TmZn3 (space group Pnma) by r2SCAN, quasi-harmonic to first order, at constant pressure, with the electrons' part, if any → heat capacity at constant pressure at 300 K (r2SCAN) 99.6 J/(mol K)
BaSiF6 (space group R-3m) by r2SCAN, quasi-harmonic to first order, at constant pressure, with the electrons' part, if any → heat capacity at constant pressure at 300 K (r2SCAN) 157.6 J/(mol K)
MgKBO3 (space group P2_13) by r2SCAN, quasi-harmonic to first order, at constant pressure, with the electrons' part, if any → heat capacity at constant pressure at 300 K (r2SCAN) 106.2 J/(mol K)
ferroelectric orthorhombic HfO2 by r2SCAN, quasi-harmonic to first order, at constant pressure → heat capacity at constant pressure at 300 K (r2SCAN) 57.6 J/(mol K); vs measured: HfO2 (P21/c): heat capacity = 60.3 J/(mol K) (298.15 K, evaluated compilation)
rock-salt ZrC (space group Fm-3m) by r2SCAN, quasi-harmonic to first order, at constant pressure, with the electrons' part, if any → heat capacity at constant pressure at 300 K (r2SCAN) 38.4 J/(mol K); vs measured: heat capacity = 37.9 J/(mol K) (298 K)
Ba(OH)2·H2O (space group Cm) by r2SCAN+rVV10, quasi-harmonic to first order, at constant pressure, with the electrons' part, if any → heat capacity at constant pressure at 300 K (r2SCAN) 117.6 J/(mol K)
Sc2Ni2Sn (space group P4/mbm) by r2SCAN, quasi-harmonic to first order, at constant pressure, with the electrons' part, if any → heat capacity at constant pressure at 300 K (r2SCAN) 123.5 J/(mol K)
Cu6P2S (space group I4/mmm) by r2SCAN, quasi-harmonic to first order, at constant pressure, with the electrons' part, if any → heat capacity at constant pressure at 300 K (r2SCAN) 223.2 J/(mol K)
Al3RbP6O20 (space group C222_1) by r2SCAN, quasi-harmonic to first order, at constant pressure, with the electrons' part, if any → heat capacity at constant pressure at 300 K (r2SCAN) 462 J/(mol K)
BeCN2 (space group Cm) by r2SCAN+rVV10, quasi-harmonic to first order, at constant pressure → heat capacity at constant pressure at 300 K (r2SCAN) 57.2 J/(mol K)
Pt4Ru4Sb (space group Cmmm) by r2SCAN, quasi-harmonic to first order, at constant pressure, with the electrons' part, if any → heat capacity at constant pressure at 300 K (r2SCAN) 222.3 J/(mol K)
cubic NiP2 (space group Pa-3) by r2SCAN, quasi-harmonic to first order, at constant pressure, with the electrons' part, if any → heat capacity at constant pressure at 300 K (r2SCAN) 62.7 J/(mol K); vs measured: heat capacity = 66.96 J/(mol K) (cubic pyrite type, ceramic, 303.64 K, calorimetry with 4He cooling)
Cd4Pd13La6 (space group Im-3m) by r2SCAN, quasi-harmonic to first order, at constant pressure, with the electrons' part, if any → heat capacity at constant pressure at 300 K (r2SCAN) 580 J/(mol K)
NbLi2O2F (space group P6_3/mmc) by r2SCAN, quasi-harmonic to first order, at constant pressure → heat capacity at constant pressure at 300 K (r2SCAN) 118.8 J/(mol K)
NbNiB2 (space group Pnma) by r2SCAN, quasi-harmonic to first order, at constant pressure, with the electrons' part, if any → heat capacity at constant pressure at 300 K (r2SCAN) 74.4 J/(mol K)
orthorhombic NaBF4 by r2SCAN, quasi-harmonic to first order, at constant pressure → heat capacity at constant pressure at 300 K (r2SCAN) 114.6 J/(mol K); vs measured: heat capacity = 120.3 J/(mol K) (298.15 K, evaluated compilation)